DFT results

## NiAs-type vanadium monosulfide
r²SCAN+rVV10 results
volume: 13.2 Å³/atom
expt.: volume 14.21 Å³/atom (diffraction)

## MnAgKBr5 (C2/c, monoclinic)
r²SCAN+U+rVV10 results
volume: 31.0 Å³/atom